r²SCAN+rVV10 gives KHg2VBr8 [P-1] a ΔH_f of -1.0 eV atom⁻¹.
r²SCAN gives hexagonal LaNi3Al2 [P6/mmm, no. 191] a density of states at the Fermi level of 0.54 per eV per atom.
r²SCAN predicts that orthorhombic Sc2ZrAl3 [Imma, no. 74] has a Curie temperature of 83 K, a magnetic ordering temperature in the mean-field approximation of 140 K, a Curie-Weiss temperature θ_CW of 140 K and a total magnon bandwidth W_mag of 173 meV.
r²SCAN with HSE06 band edges predicts that interstitial O in CuNb13O33 [C2/m] (in the growth that favours it most) (remark: further charges may be stable; By its imaginary polar vibration the perfect crystal would distort at 0 K, and these numbers are for the undistorted form) has a defect formation energy ΔH_D,q (q = -2, E_F = E_V) of 3.75 eV.
r²SCAN gives stillwellite-type CaBPO5 (remark: has imaginary modes) a largest imaginary phonon frequency of -117 cm-1, a frequency of the highest phonon mode of 1278 cm-1 and a maximum longitudinal phonon frequency at the Gamma point of 1278 cm-1.
HSE06 predicts that monoclinic Na2SnS2F2 [C2/m, no. 12] has a calculated direct gap E_g^dir of 2.97 eV, a calculated E_g^SOC of 2.71 eV and a calculated E_g^dir (with SOC) of 2.98 eV.
HSE06 gives wurtzite-stannite Cu2ZnGeS4 [Pmn21] a calculated direct gap E_g^dir of 1.82 eV and a calculated E_g^SOC of 1.82 eV. Measurements on it find a smallest direct gap of 2.38 eV (300 K, electrolyte electroreflectance) and a band gap of 2.0 eV (orthorhombic).
r²SCAN predicts that Ca10Sn6F [I-42m] has a ΔH_f of -1.1 eV atom⁻¹.
r²SCAN predicts that NbV2Rh3 [P4/mmm] has a density of states at the Fermi level of 0.73 per eV per atom.
r²SCAN+rVV10 gives monoclinic C4H4Li2O6 [Cc, no. 9] a B/G of 2.04, a compressional wave velocity of 5.45 km s⁻¹, a transverse sound velocity of 2.97 km s⁻¹, an average elastic wave velocity v_m of 3.31 km s⁻¹, a Debye temperature θ_D of 475 K and a theoretical minimum κ_L of 1.5 W/(m·K).
r²SCAN gives orthorhombic Co4AlIn2Ge [Pmmm, no. 47] (+4.5% biaxial (001) strain at constant perpendicular cell length) a minimum optical phonon frequency ω_min at the Γ point (imaginary modes negative) of 24.73 cm-1.
r²SCAN predicts that monoclinic Sc3Se2S2(001) surface [C2/m, no. 12] has a γ_surf of 0.5 J/m^2.
PBEsol predicts that rhombohedral HgMn3S2Te2 [R3m, no. 160] has a density of states within about 0.2 eV of the Fermi energy of 0.458 states/eV per atom, a spin polarisation near the Fermi level of -51.24 % and a maximum local spin moment of 4.077 μ_B.
r²SCAN + SOC gives orthorhombic SrGa4O7 [Pmn21, no. 31] a valence-band spin splitting Δ_v of 0.00 meV and an energy separation of the spin-split conduction bands of 0.00 meV.
r²SCAN predicts that hexagonal Zr3RhIrAuZn3 [P-6, no. 174] has a zirconium electric field gradient (V_zz) of 4.75 ×10²¹ V/m², a Zr quadrupolar asymmetry parameter η_Q of 0.49, an absolute value of the nuclear quadrupole coupling constant of zirconium of 20.2 MHz, a frequency of the uppermost Zr NQR line of 5.82 MHz, a rhodium electric field gradient (V_zz) of 13.0 ×10²¹ V/m² and a Rh quadrupolar asymmetry parameter η_Q of 0.00.
r²SCAN+rVV10 gives orthorhombic GaAsO4 [Imma, no. 74] a net magnetization of 0.0 Bohr magnetons per atom.
r²SCAN gives trigonal NiAuAs2 [P-3m1, no. 164] an elastic stiffness C11 of 162 GPa, an elastic stiffness C12 of 120 GPa, an elastic stiffness C13 of 82.4 GPa, an elastic stiffness C33 of 207 GPa, an elastic stiffness C44 of 2.4 GPa and an elastic stiffness C14 of 4.4 GPa.
r²SCAN gives hexagonal WRu3 [P63/mmc, no. 194] a per-axis rms displacement of W atoms from equilibrium at 0 K of 0.028 Å and a per-axis rms displacement of Ru atoms from equilibrium at 0 K of 0.031 Å.
r²SCAN gives ramsdellite MnO2 [Pnma, no. 62] a net magnetization of 0.0 Bohr magnetons per atom.
r²SCAN+U gives U2CmO6 [Cc] an energy above the convex hull of 11 meV atom⁻¹, a mass per unit volume of 11.09 g/cm³ and a total moment μ_tot of 10 μB per formula unit.
SevenNet-0 (machine-learned potential) predicts that tetragonal AuZnAl4 [I41/amd, no. 141] has a single-crystal elastic constant C44 of 24.86 GPa, a Hill-averaged Poisson ratio of 0.401, a v_L (polycrystal) of 4.551 km s⁻¹, a transverse sound velocity v_t of the polycrystalline aggregate of 1.852 km s⁻¹ and an elastic-constant Debye temperature T_D of 236.4 K.
HSE06 gives a neutral N-site vacancy (V(N)) in trigonal TiMoCN [P3, no. 143] (36-atom host supercell) a density of states within about 0.4 eV of the Fermi energy of 0.281 states/eV per atom.
r²SCAN predicts that tetragonal WFeNiIr [I-4m2, no. 119] has a mean atoms-in-molecules (AIM) charge on W of 0.87 e, a mean atoms-in-molecules (AIM) charge on Fe of 0.39 e, a mean atoms-in-molecules (AIM) charge on Ni of -0.17 e and a mean atoms-in-molecules (AIM) charge on Ir of -1.09 e.
r²SCAN+U gives monoclinic Fe(TeO3)F [P21/c, no. 14] a ΔH_f of -1.7 eV atom⁻¹.
r²SCAN predicts that cubic NbCoNi4 [F-43m, no. 216] has a perceptual lightness L* of 82, a CIELAB a* (+ red, − green) of 2, a CIELAB b* of 3 and a chroma (C*_ab) of 4.
r²SCAN gives tetragonal CoNi2Rh [I-4m2, no. 119] a μ_Co of 2.16 μ_B and a μ_Rh of 0.90 μ_B.
r²SCAN gives HfFeNi4 [F-43m] a perceptual lightness L* of 83, a CIELAB a* (+ red, − green) of 4, a CIELAB b* of 10 and a chroma (C*_ab) of 11.
r²SCAN predicts that trigonal MgPd2In2 [P-3m1, no. 164] has an average Bader volume of Mg of 6.3 Å³, an average Bader volume of Pd of 23.6 Å³ and an average Bader volume of In of 21.5 Å³.
r²SCAN gives hexagonal Nb2BAs [P63/mmc, no. 194] a bulk modulus B_0 of 199 GPa.
HSE06 + SOC gives negative charge carriers (e⁻) in hexagonal Li3Zn2Sn4 [P63/mmc, no. 194] a thermoelectric power at 300 K and a carrier density of 1e+21 cm⁻³ of 6 μV/K.
HSE06 predicts that monoclinic Zn5MgS6 [C2/m, no. 12] has a calculated E_g (direct) of 1.405 eV.
PBEsol gives tetragonal Y2IrIn [P4/mmm, no. 123] a calculated band-gap energy of 0.0 eV.